Measured properties

Q: What volume of the conventional unit cell has been measured for Na3Bi (P63/mmc, Z = 2, powder, Debye-Scherrer X-ray diffraction)?
A: 250 Å³.

Q: What volume of the conventional unit cell has been measured for LiCoPO4 (Pnma, Z = 4, 298 K, diffraction)?
A: 284 Å³.

Q: What volume of the conventional unit cell has been measured for CoTe2 (CdI2 type, P-3m1, Z = 1, nominal composition)?
A: 67 Å³.

Q: What volume of the conventional unit cell has been measured for ErPd2Pb (Fm-3m, Z = 4, powder X-ray diffraction)?
A: 309 Å³.

Task: give the experimental result for DyNi4In (MgCu4Sn type, F-43m, Z = 4).
Answer: volume of the conventional unit cell 345 Å³

Task: give the experimental result for LuTe2 (Cu2Sb type, P4/nmm, 6 atoms per cell).
Answer: volume of the conventional unit cell 157 Å³

Q: What volume of the conventional unit cell has been measured for Gd2CuO4 (tetragonal, I4/mmm, Z = 2)?
A: 179 Å³.

Q: What volume of the conventional unit cell has been measured for Li2CdP4O12 (Pnma, Z = 4, diffraction)?
A: 904 Å³.

Task: give the experimental result for YPd3S4 (cubic NaPt3O4 type, Pm-3n, 16 atoms per cell, powder, diffraction).
Answer: volume of the conventional unit cell 292 Å³

Task: give the experimental result for ZnH12C3S4N6O4 (Pca21, 120 atoms per cell, diffraction).
Answer: volume of the conventional unit cell 1330 Å³

Q: What volume of the conventional unit cell has been measured for Na6S2ClO8F (Fm-3m, Z = 4, diffraction)?
A: 1020 Å³.

Q: What volume of the conventional unit cell has been measured for Hf3P2 (Pnma, Z = 4, 293 K, diffraction)?
A: 357 Å³.

Q: What volume of the conventional unit cell has been measured for PtSc (CsCl type, Pm-3m, 2 atoms per cell)?
A: 35 Å³.

Q: What volume of the conventional unit cell has been measured for Rh3W (P63/mmc, 8 atoms per cell, diffraction)?
A: 112 Å³.

Q: What volume of the conventional unit cell has been measured for BaGdCuSe3 (Cmcm, Z = 4, 153 K, diffraction)?
A: 620 Å³.

Q: What volume of the conventional unit cell has been measured for NdFe4P12 (filled skutterudite, Im-3, 34 atoms per cell)?
A: 476 Å³.

Q: What volume of the conventional unit cell has been measured for C6H5ON2Cl (P21/c, Z = 4, 293 K, diffraction)?
A: 676 Å³.

Q: What volume of the conventional unit cell has been measured for VN (fcc, Fm-3m, 8 atoms per cell)?
A: 69 Å³.

Task: give the experimental result for Mg9Si5 (β′, P63/m, 28 atoms per cell).
Answer: volume of the conventional unit cell 538 Å³

Task: give the experimental result for BN (hexagonal B12, P63/mmc, Z = 2).
Answer: volume of the conventional unit cell 37 Å³

Q: What volume of the conventional unit cell has been measured for SrGaSiH (P3m1, 4 atoms per cell, diffraction)?
A: 76 Å³.

Q: What volume of the conventional unit cell has been measured for MnCr2O4 (spinel, Fd-3m, 56 atoms per cell)?
A: 601 Å³.

Q: What volume of the conventional unit cell has been measured for Na2SO3 (hexagonal, P-3, 12 atoms per cell)?
A: 158 Å³.

Task: give the experimental result for Cd4As2I3 (Pa-3, 72 atoms per cell, single crystal, X-ray diffraction).
Answer: volume of the conventional unit cell 2190 Å³